DFT results

ScP₅ [P2₁/m] / r2SCAN with independent particles and G0W0's gap, where absorption reaches 1 per μm (remark: by direct transitions alone, 0.46 eV above the indirect gap) / threshold energy hν for an absorption coefficient of 1 per micron: 1.18 eV
WNbSi₄ [P4/mmm] / PET-OMAD-S (machine-learned potential) / B_0: 185 GPa
breithauptite (nickel antimonide) [P6₃/mmc] / TPSS / theoretical E_g: 0.00 eV
Na2CdS2 [P-3m1] / r2SCAN / theoretical density: 3.48 g/cm³ / decomposition energy ΔE_d (compound minus competing phases): 129 meV/atom / cohesive energy E_c: 2.81 eV/atom
LiCu2NbS4 [P-42m] / r2SCAN+rVV10 / V/N: 20.2 Å³ per atom
RbIO4 [I41/a] / r2SCAN / theoretical smallest direct gap: 3.36 eV
ordered AlP₀.₂₅As₀.₇₅ [Pmm2], +1% biaxial strain in the (001) plane / PBEsol (remark: doubtful) / low-frequency dielectric constant: 11.4
PtGd₂As₂ [P6₃/mmc] / r2SCAN / total magnetic moment per atom: 0.00 μB/atom
3R-calcium disilicide [R-3m], +2.4% uniaxial strain along [11-20] / PBEsol / V/N: 22.2 Å³ per atom; vs lab value: unstrained CaSi2 (P-3m1): volume 22.25 Å³/atom (diffraction)
tin tungstate (SnWO₄) [C2/c] / r2SCAN / total magnetic moment per atom: 0.00 μB/atom
Ca₂SrAsN [Pnma] / r2SCAN / theoretical density: 3.70 g/cm³ / decomposition energy ΔE_d (compound minus competing phases): 17 meV/atom / cohesive energy E_c: 3.94 eV/atom
demicheleite-(Br) (bismuth sulfobromide) [Pnma] / r2SCAN, of the electrons alone, at long wavelengths / birefringence Δn: 0.476 / refraction index: 2.741
TlCoCl3 [R-3c], transition: Néel / r2SCAN+U fit to orders, mean field / molecular-field Néel point (fit to ordered spin states): 276 K
ordered PbS₀.₂₅Se₀.₇₅ [R-3m], +1% uniaxial strain along [11-20] / PBEsol / energy difference ΔE with respect to the unstrained lattice: 0.487 meV/atom / tension-positive uniaxial stress: 0.581 GPa
Mo₃WTe₆Se₂ [P-6m2] / r2SCAN+D4 / electron effective mass for density of states calculations: 0.94 m_0 / minimum CB to CB+1 separation ΔE_min around the CBM: 0.70 eV / effective electron mass m_n* in the direction of lowest mass: 0.31 m_0 / energy separation to the next conduction band at the CBM: 0.78 eV / valence-band DOS effective mass: 1.97 m_0 / closest approach in energy of the top valence band to the next lower band around the VBM: 0.06 eV
monocalcium aluminate (CaAl₂O₄) [P6₃] / a learned potential, harmonic, on a structure that the potential relaxed and DFT didn't / wavenumber of the lowest-lying q = 0 optical phonon computed with an ML potential (negative for an unstable mode): 57 cm^-1 / MLIP highest zone-center phonon frequency without the non-analytical correction: 908 cm^-1 / phonon ω_min over cell-doubling q (ML potential, < 0 if imaginary): 51 cm^-1 / frequency of the most unstable phonon mode with a machine-learned interatomic potential (negative, or 0 if all modes are stable): 0 cm^-1 / highest phonon wavenumber calculated with a machine-learning force field: 947 cm^-1 / average vibrational frequency calculated with a machine-learned force field: 448 cm^-1
YbLuGa4 [Pmma] / r2SCAN / V/N: 19.5 Å³ per atom
Ruddlesden–Popper Zr₂Sr₃O₇ [Cmc2₁] / r2SCAN / enthalpy of formation: -3.48 eV/atom
scandium phosphide (ScP) [Fm-3m], on the lattice of ScAs / r2SCAN (remark: doubtful) / room-temperature resistivity: 26.8 μΩ·cm
potassium germyl (KGeH₃) [Cm] / G0W0 from r2SCAN (with r2SCAN's spin-orbit coupling added) / theoretical E_g^dir (G0W0+SOC): 4.97 eV / theoretical G0W0+SOC direct–fundamental gap difference: 0.18 eV
Na2Tl2SiTe4 [C2/c] / r2SCAN+rVV10 / theoretical density: 5.65 g/cm³ / cohesive energy E_c: 2.97 eV/atom
CuHo₂Sb₄ [C2/m] / r2SCAN+rVV10 (remark: 4f moments left out) / total magnetic moment per atom: 0.00 μB/atom
MoReP₂As₂ [P1] / PBE / electronic DOS in a window of about ±0.4 eV centered on the Fermi energy: 0.288 states/eV per atom
GeSb₂Se₄ [R3m], freestanding sheet, 1 layer / optB88-vdW / cleavage energy E_cl: 0.40 J/m²